First-principles data

Crystal  Space group  Case  Functional  Remark  Result  expt.
Li2Nb4O11  C2/m  -  r²SCAN+rVV10  -  E_f -2.79 eV/atom  -
orthorhombic Bi₂GeO₅  No. 36  +1% biaxial strain in the (001) plane  r²SCAN  -  V/N 14.9 Å³/atom  unstrained Bi2GeO5 (Cmc21): volume = 14.46 Å³/atom (diffraction)
Sn2Si3  Imm2  on the lattice of Ge2Si3  HISS  -  computed band gap 0.00 eV  -
monoclinic Sn₂Au₃Sr  No. 12  -  r²SCAN  -  stiffness coefficient c11 109 GPa; stiffness coefficient c12 62.4 GPa; stiffness coefficient c13 50.2 GPa; stiffness coefficient c22 98.2 GPa; stiffness coefficient c23 48.7 GPa; stiffness coefficient c33 117 GPa  -
tetragonal HfSrN₂  No. 122  -  r²SCAN shifted to the HSE06 gap  -  n(E ⊥ c) at 589 nm 2.43; refractive index for 589 nm light polarised parallel to the c-axis 2.40  -
Al(111) (Fm3̄m)/MoSe₂(0001) (P6₃/mmc) interface  -  -  r²SCAN+rVV10  this method failed a lab check: work of separation  interfacial work of separation 0.44 J/m2  -
rhombohedral Sr₆CaHfB₆O₁₈  No. 148  -  r²SCAN+SOC  -  spin-splitting energy ΔE (VB) 0.00 meV; VB spin-splitting coefficient α 0.00 eV Å; conduction-band spin-orbit splitting ΔSO 0.16 eV; conduction band spin-splitting energy 0.00 meV; spin-splitting parameter α of the conduction band 0.00 eV Å  -
orthorhombic MnY₂C₂  No. 62  -  r²SCAN  -  principal component of the electric field gradient at the manganese site -5.01 ×10²¹ V/m²; Mn-site field-gradient asymmetry parameter 0.05; absolute value of eQV_zz/h at the manganese nucleus 40.0 MHz; highest nuclear quadrupole resonance frequency of manganese 12.0 MHz  -
monoclinic Zn₅Cu₄Ba₂  No. 12  -  r²SCAN  -  principal component of the electric field gradient at the barium site 5.83 ×10²¹ V/m²; Ba-site field-gradient asymmetry parameter 0.70; absolute value of eQV_zz/h at the barium nucleus 33.3 MHz; highest nuclear quadrupole resonance frequency of barium 18.0 MHz  -
orthorhombic Au₆Pd₅Sc  No. 71  -  r²SCAN  -  reflectivity at 450 nm 55 %; reflectivity at 550 nm 56 %; reflectivity at 633 nm 58 %; reflectivity at 650 nm 59 %  -
monoclinic Ga₂InAsSb₂  No. 8  -  GGA-PBEsol  -  Voigt–Reuss–Hill shear modulus 28.87 GPa; Young's modulus E in the Hill approximation 73.14 GPa; isotropic Poisson ratio (VRH) 0.267; empirical Vickers hardness estimate 4.359 GPa; polycrystalline P-wave velocity 4.026 km/s; transverse sound velocity vt of the polycrystalline aggregate 2.271 km/s  -
tetragonal Ag₄FeSc₅  No. 123  -  r²SCAN  -  stiffness matrix element C33 124.8 GPa; stiffness matrix element C44 46.60 GPa; isotropic Poisson ratio (VRH) 0.322; polycrystalline P-wave velocity 4.818 km/s; transverse sound velocity vt of the polycrystalline aggregate 2.468 km/s; elastic Debye temperature θD 309.4 K  -
Gd5Bi3  P63/mcm  -  r²SCAN+rVV10  -  V/N 29.7 Å³/atom  -
(101) Ruddlesden-Popper Zn₂K₃F₇ surface  -  half a plane of K termination above F, K and F, from the bulk band edges  HSE  -  surface electron affinity (EA) 0.51 eV  -
Ca6MgAg2  Immm  -  r²SCAN  -  bulk resistivity times mean free path along the axis where the product is largest 27.3 ×10⁻¹⁶ Ω m²  -
hexagonal CuY₃GeSe₇  No. 173  Se vacancy (VSe), site 6c at 0.09 0.57 0.75  DD-RSH-CAM  further charges may be stable  (+2/0) level relative to the valence band maximum 0.91 eV; (+2/0) level's depth below the conduction band minimum 1.41 eV  -